Computed values

| compound | symmetry | case | functional | V/N [Å³/atom] | expt. |
|---|---|---|---|---|---|
| CS₂ | No. 205 | at 2 GPa | DFT (LDA) | 19.9 | - |
| Mg₂TiIr₂ | No. 65 | - | DFT-r2SCAN | 17.2 | - |
| Rb₃NiO₂ | No. 136 | - | DFT-r2SCAN | 24.0 | - |
| InGa₂AlAs₄ | No. 38 | - | DFT-PBEsol | 24.1 | - |
| Ca3IrO5 | Amm2 | - | DFT-r2SCAN | 12.8 | - |
| LiCu₂TaSe₄ | No. 111 | - | r2SCAN+rVV10 | 24.1 | - |
| Zr₂(PO₄)₂(SO₄) | No. 7 | - | DFT-r2SCAN | 14.8 | - |
| monoclinic benzene (C₆H₆) | - | at 4 GPa | rVV10 | 7.6 | C6H6 (P21/c) at ambient pressure: volume = 9.30 Å³/atom (298 K, diffraction) |
| YbOCl | No. 166 | at 6 GPa | rVV10 | 17.1 | - |
| Li2NdPmSe4 | P2/m | - | DFT-r2SCAN | 24.8 | - |
| YInSi2O7 | C2 | - | DFT-PBEsol | 12.4 | - |
| LaTh₃Al₈ | No. 191 | - | DFT-r2SCAN | 23.9 | - |
| P₄N₆O | No. 58 | - | DFT-PBEsol | 13.2 | - |
| Ag₄Zn₂Si₂Se₅S₃ | No. 1 | - | DFT-PBEsol | 22.2 | - |
| Cu₄As | No. 87 | - | HSE12 | 12.9 | - |
| Bi₂O₂Se | No. 139 | +0.75% uniaxial strain along [100] | DFT-PBEsol | 18.3 | unstrained Bi2O2Se (I4/mmm): volume = 18.49 Å³/atom (diffraction) |
| LuWN₃ | No. 161 | - | DFT-HSE06 | 12.1 | - |
| CaPtSiN | P4/nmm | - | HISS+SOC | 15.7 | - |
| MnPt | No. 51 | - | DFT-PBEsol | 13.8 | MnPt (P4/mmm): volume = 13.79 Å³/atom (diffraction) |
| La₂Ni₄Zn₅ | No. 69 | - | DFT-r2SCAN | 16.8 | - |
| Cu₃Al₂(SeO₃)₆ | No. 14 | - | r2SCAN+U | 12.8 | - |
| Sn3Ge2Si3 | P3m1 | at 2 GPa | DFT-PBEsol | 24.9 | - |
| Ba₆SSe₃Te₂ | No. 12 | - | PET-OMAD-S+D3(BJ) (machine-learned potential) | 35.4 | - |
| Mg₄RhPd₂Au | No. 166 | -1% uniaxial strain along [0001] | DFT-PBEsol | 15.6 | - |